Calculated properties

1. ZrS2 (space group R-3m), -2% biaxial strain in the (0001) plane: HSE06+D3(BJ) calculated bandgap 1.50 eV [expt.: unstrained ZrS2 (P-3m1): band gap = 1.78 eV (single crystal, optical absorption)]
2. Ca3TiO5 (space group P1, No. 1): DFT-r2SCAN calculated bandgap 4.01 eV
3. Zn2Al3CrO8 (space group R-3m, No. 166): DFT-HSE06 calculated bandgap 5.30 eV
4. In4Al3P5As2 (space group R3m, No. 160), uniaxially strained by +3% along [11-20]: SCAN+rVV10 calculated bandgap 1.10 eV
5. C36H34O2 (space group P-1): DFT-HSE06 calculated bandgap 2.40 eV
6. Na2Se (sodium selenide) (space group Pn-3m, No. 224): M11 calculated bandgap 6.54 eV
7. CuInCr4Te8 (space group F-43m, No. 216): DFT-HSE06 calculated bandgap 0.00 eV
8. ordered Rb0.5K0.5AuSe0.5S0.5 (space group Amm2, No. 38), +1% (001) biaxial strain: TPSSh calculated bandgap 2.68 eV
9. Li6V2OF11 (space group P1, No. 1): DFT-HSE06 calculated bandgap 2.84 eV
10. Ta3SiC (space group Cmcm): DFT-r2SCAN calculated bandgap 0.00 eV
11. orthorhombic tin monosulfide (space group Pnma, No. 62), +1.5% (001) biaxial strain: HISS calculated bandgap 1.69 eV [expt.: unstrained SnS (orthorhombic layered, Pnma): band gap = 1.15 eV (80 K, optical absorption)]
12. GaAl4N5 (space group I-4), (100) surface, 13.9 Å film: DFT-HSE06 calculated bandgap 1.99 eV
13. PbBi4Te7 (space group P-3m1): r2SCAN+rVV10 calculated bandgap 0.71 eV [expt.: band gap = 0.2 eV]
14. SrLaPt2P2 (space group P-3m1, No. 164): MS-PBEl calculated bandgap 0.00 eV
15. C8H6N2O2Te4 (space group P-1, No. 2), -1.5% (010) biaxial strain: DFT (LDA) calculated bandgap 0.00 eV
16. Ba3Al2(HPO3)6 (space group R-3, No. 148): DFT-HSE06 calculated bandgap 7.11 eV
17. FePd3 (space group I4/mmm, No. 139), (100) face, t_film = 5.8 Å: BLYP calculated bandgap 0.00 eV [expt.: bulk FePd3 (Pm-3m): band gap = 0 eV (a metal, no gap)]
18. HoMoB4 (space group Pbam, No. 55): DFT-HSE06 (remark: 4f levels left out) calculated bandgap 0.51 eV
19. Hf3Ga5 (space group Pmmm, No. 47): DFT-HSE06 calculated bandgap 0.00 eV
20. ZrFe5 (space group F-43m, No. 216): r2SCAN+rVV10 calculated bandgap 0.00 eV
21. NS3F (space group Pc, No. 7): r2SCANh calculated bandgap 3.01 eV
22. GeC (germanium carbide) (space group P42/mnm, No. 136): DFT-HSE06 calculated bandgap 3.05 eV
23. Fr2NaCmCl6 (space group Fm-3m, No. 225): DFT-HSE06 calculated bandgap 6.20 eV
24. Y2FeCrO6 (space group P21/c, No. 14): DFT-HSE06 calculated bandgap 3.47 eV